DFT results

Q: What does rev-vdW-DF2 give for rock-salt TmAs (Fm-3m) (remark: 4f levels left out)?
A: The calculated E_gap is 0.00 eV.

Task: estimate the HSE06 result for CaGe(PO4)2 (C2/c).
Answer: calculated E_gap 6.44 eV

Q: What does HSE06 give for SrSn3S4 (Pm)?
A: The calculated E_gap is 1.08 eV.

Q: What does DD-RSH-CAM+SOC give for RbScTe2 (R-3m)?
A: The calculated E_gap is 1.66 eV.

Q: What does PBE0 give for CaC2-type BaO2?
A: The calculated E_gap is 4.48 eV.

Q: What does r2SCAN give for Mg2Hf2Pt3 (R-3m)?
A: The calculated E_gap is 0.00 eV.

Task: estimate the HSE06 result for ordered LiSr0.5Ca0.5Sb (P-3m1).
Answer: calculated E_gap 1.02 eV

Task: estimate the HSE06 result for RbPbNbO4 (P21/m).
Answer: calculated E_gap 4.62 eV

Task: estimate the r2SCAN result for γ-MnSe.
Answer: calculated E_gap 2.38 eV
In the lab, MnSe (P63mc) shows a band gap of 3.5 eV (nanostructure, optical gap).

Task: estimate the HISS result for ordered Cd0.5Zn0.5S0.25Te0.75 (P3m1).
Answer: calculated E_gap 1.22 eV

Task: estimate the HSE06 result for thiospinel CoRh2S4 (Fd-3m).
Answer: calculated E_gap 1.37 eV

Task: estimate the r2SCAN result for Sn7C (Pmm2).
Answer: calculated E_gap 0.00 eV